DFT results

r2SCAN predicts that Li2Pt6Ru3IrO12 (P312) has a net moment of 0.05 μB per atom.
r2SCAN predicts that Mg6Rh2Ag (P-3m1) has a wavelength (dip in reflectance) of 560 nm and a reflectance (dip in reflectance) of 49 %.
When CdSe0.8Te0.2 (alloy, P63mc) is measured, the band gap is 1.56 eV (film, optical absorption). r2SCAN gives the (100) surface of Cd5Se4Te (I-4) (19.5 Å film) a calculated band gap of 0.92 eV.
r2SCAN gives SrEu2UO6 (P21/c) a calculated band gap with spin-orbit coupling of 0.00 eV.
r2SCAN gives YBO2Se (Cmc21) (remark: signs depend on the cell's orientation) a second-harmonic coefficient (d31) of 1.01 pm/V, a second-harmonic coefficient (d33) of -0.87 pm/V and a second-harmonic coefficient (d32) of 0.82 pm/V.
r2SCAN gives BaSn(OH)6 (P21/c) an elastic constant (C46) of 5.4 GPa.
PBEsol gives PbGe3Si (Imm2) (-3% [010] uniaxial strain) a lowest optical phonon at the zone centre (negative if imaginary) of 27.69 cm⁻¹.
r2SCAN predicts that Sc2CO (Pmmn) has an interband onset of 0.44 eV, a sunlight absorbed by an opaque piece of 66 %, a daylight through a 10 nm film of 46 %, a width of hyperbolic range of 0.00 eV and a mean interband ε2 from 800 to 2500 nm of 7.9.
r2SCAN gives La2ZnIrO6 (P21/c) an elastic constant (C11) of 238 GPa, an elastic constant (C12) of 158 GPa, an elastic constant (C13) of 135 GPa, an elastic constant (C22) of 192 GPa, an elastic constant (C23) of 129 GPa and an elastic constant (C33) of 260 GPa.
r2SCAN gives Y4PdO7 (P-1) a distance to the next valence band of 0.06 eV.
r2SCAN gives beta-LiUO2(AsO4) an electrons per atom (filled shells, As 4p) of 1.1, a band centre from the valence band top (filled shells, As 4p) of -4.60 eV, an electrons per atom (filled shells, O 2p) of 4.7 and a band centre from the valence band top (filled shells, O 2p) of -2.20 eV.
r2SCAN+U+rVV10 shifted to the HSE06 gap predicts that K2CaMnI6 (R-3) has a refractive index at long wavelengths of 1.92, an electronic permittivity of 3.70, a refractive index at 589 nm of 1.98, a birefringence at long wavelengths of 0.005, a birefringence at 589 nm of 0.004 and a Abbe number of 21.
r2SCAN gives NiZn3 (I4/mmm) a field gradient Vzz (Ni) of -0.01 ×10²¹ V/m².
r2SCAN+rVV10 predicts that tetragonal Ca4As2O(001) with a rhombohedral MoS2(0001) overlayer has a work of separation of 0.529 J/m², a shortest distance across of 2.95 Å and an interface dipole of 1.02 eV.
r2SCAN predicts that wurtzite-derived Zn3MoN4 has a density of 5.96 g/cm³, an energy above competing phases of -128 meV/atom and a cohesive energy of 3.99 eV/atom.
HISS predicts that ZrNbZn6 (Amm2) (remark: doubtful: it includes the strain energy of another functional's geometry) has an energy relative to the P4/mmm order of 2.473 meV/atom.